Computed values

PBE predicts that Cs7GdO4S (space group R3) has a D_calc of 4.03 g/cc, an energy relative to competing phases of 48 meV atom⁻¹ and a cohesive energy E_c of 3.30 eV atom⁻¹. PBE gives P2 Pt5 (space group C2/c) (spin polarisation off) a D_calc of 14.67 g/cc, a cohesive energy E_c of 5.19 eV atom⁻¹ and a DOS at the Fermi level of 0.32 per eV per atom. r2SCAN gives Li5ZnGeAs (space group P-6m2) (no spin) a D_calc of 3.22 g/cc, a cohesive energy E_c of 2.62 eV atom⁻¹ and a DOS at the Fermi level of 0.05 per eV per atom. PET-OMAD-S (machine-learned potential) predicts that wurtzite silicon carbide (+3% (101̄0) biaxial strain) has an atomic volume of 10.9 Å^3/atom. Experiment gives unstrained SiC (P63mc) a volume of 10.34 Å³/atom (diffraction). revPBE predicts that a neutral Co-on-Ir antisite defect in Co1 Ir1 Ni1 Si6 (space group Imm2) (36-site supercell, all Δμ = 0 relative to the elemental phases) (remark: doubtful: it includes the strain energy of another functional's geometry) has a defect formation energy of -0.05 eV. PBE gives KIrS2 (space group P-3m1) a formation energy from the elements of -0.71 eV atom⁻¹. PBEsol predicts that F3 Mg3 N1 (space group Pm3̄m) (+2.4% (111) biaxial strain) has an atomic volume of 11.1 Å^3/atom. In experiments on unstrained F3 Mg3 N1 (Pm-3m), the volume is 10.71 Å³/atom (diffraction). r2SCAN gives Be1 Fe1 Si1 (space group I4mm) a B_0 of 217 GPa. r2SCAN gives actinium dihydride (space group Fm3̄m) a modulus of elasticity in shear of 33 GPa and a modulus of elasticity in tension of 83 GPa. an independent-particle absorption spectrum (r2SCAN+rVV10, shifted to HSE06's gap) predicts that Cl10 Ni1 Sc6 (space group P1̄) has an optical birefringence at 589 nm of 0.422, an optical constant n at 589 nm of 1.87 and a computed offset of the absorption edge above E_g of 0.11 eV. PBEsol predicts that Ba2ClF3 (space group Pn-3m) has a D_calc of 4.422 g/cc, an average nearest-neighbor distance of 2.818 Å, a lattice constant a of 6.509 Å, a mean separation ⟨d⟩ between fluorine and its 4 closest neighbors of 2.818 Å and a mean separation ⟨d⟩ between chlorine and its 4 closest neighbors of 2.818 Å. r2SCAN predicts that Li8GeO6 (space group Cm) has a D_calc of 2.63 g/cc, an energy relative to competing phases of 43 meV atom⁻¹ and a cohesive energy E_c of 4.28 eV atom⁻¹. PET-MAD-S 1.6+D3(BJ) (machine-learned potential) predicts that Ga1 In1 N3 Sc1 (space group P3m1) has a lowest Γ-point phonon frequency excluding acoustic modes (imaginary reported as negative) of 109.9 cm-1. r2SCAN gives PdPtIn4 (space group P4/mmm) an atomic volume of 21.8 Å^3/atom. SevenNet-0+D3(BJ) (machine-learned potential) predicts that a nanosheet of Sb2 Se1 Te2 (space group R3̄m) (1L) has a cleavage energy E_cl of 0.47 J m-2. r2SCAN+rVV10 gives NaAl2Se3I (space group Cm) a lowest zone-centre optical mode frequency of 28 cm-1, a top of the phonon spectrum at Γ with the LO–TO correction applied of 428 cm-1 and an average polar-mode frequency ⟨ω⟩ of 85 cm-1. RPBE predicts that N substituting for O (next to 3 O, 2 Ta and 2 Y) in YTaO4 (space group P21) (1 in 16) has a total magnetic moment per cell of 1 μB and a highest spin magnetic moment among all atomic sites of 0.686 μB. r2SCAN+rVV10 predicts that Be1 Br1 F1 (space group Cmc2₁) has a computed difference between the minimum direct gap and the fundamental band gap of the freestanding monolayer of 0.29 eV, a monolayer ionization potential of 7.87 eV, a ΔE_vac across an isolated layer of 0.00 eV, a computed band gap increase from bulk to freestanding monolayer of 0.24 eV and a net sheet magnetisation of a free-standing layer of 0 μB per nm². PBEsol gives fluorite-type strontium chloride (at 4.5 GPa) a lowest Γ-point phonon frequency excluding acoustic modes (imaginary reported as negative) of 178.2 cm-1, an average κ_L at 300 K of 6.027 W/(m K) and an isotopically pure lattice thermal conductivity κ_pure at 300 K, averaged over x, y and z of 6.112 W/(m K). As measured, SrCl2 (Fm-3m) at ambient pressure has a thermal conductivity of 2.2074 W/(m K) (ceramic, 299.01 K, hot pressed with 3 vol% TiO2, corrected for TiO2 and radiation, radial heat flow). r2SCAN gives Zr2Ni (space group I4/mcm) (at 3 GPa) a computed VBM–CBM gap of 0.00 eV. Experiment gives Zr2Ni (I4/mcm) at ambient pressure a band gap of 0 eV (a metal, no gap). r2SCAN+rVV10 predicts that spinel cadmium indium selenide has a total magnetic moment per atom of 0.00 Bohr magnetons per atom. a hybrid's calculation of manganese's light (HSE06 ΔSCF on r2SCAN+U's structure, scaled to measurement) gives CaZnOS (space group P63mc) a photon energy of Mn(II) emission of 1.93 eV. PBEsol gives rock-salt scandium arsenide a B_0 of 93 GPa. r2SCAN predicts that Li1 Te3 (space group R3̄m) (spin polarisation off) has a D_calc of 5.73 g/cc, a cohesive energy E_c of 2.30 eV atom⁻¹ and a DOS at the Fermi level of 0.748 per eV per atom. When Li1 Te3 (trigonal, P-3c1) is measured, the density is 5.53 g/cm³ (X-ray density). r2SCAN predicts that Li1 N4 Ti3 (space group C2/m) has an atomic volume of 9.3 Å^3/atom. PBEsol predicts that AlB2-type scandium diboride has an intrinsic (phonon-limited) resistivity along the easy transport direction at 300 K of 7.30 μΩ cm, a maximum-to-minimum directional resistivity ratio of 1.17, a phonon-limited electrical resistivity at 77 K from the Ziman formula of 0.18 μΩ cm, a relative temperature coefficient of the electron-phonon resistivity, d(ln ρ)/dT, at 300 K of 0.56 % per K, a τ_Drude(300 K) of 19.9 fs and a DFT-PBEsol intraband plasma frequency of 5.67 eV. PBE gives CoSbAs (space group Fdd2) an atomic volume of 17.9 Å^3/atom. PBE predicts that Au1 Y1 (space group Cmcm) has a B_0 of 82 GPa. r2SCAN gives NaYSnS4 (space group P4122) a formation energy from the elements of -1.38 eV atom⁻¹. PBE gives As2 Co2 Mn1 Ta1 (space group I4̄2d) a total magnetic moment per atom of 0.67 Bohr magnetons per atom. PBEsol, at 300 K with vibrations gives B4 Gd1 Ir4 (space group P4₂/n) a finite-temperature volume V at 300 K (DFT-PBEsol, vibrations included) of 12.70 Å^3/atom. PBE gives Ag1 O3 Pa1 (space group I4₁/amd) a D_calc of 7.41 g/cc, an energy relative to competing phases of 88 meV atom⁻¹ and a cohesive energy E_c of 6.21 eV atom⁻¹.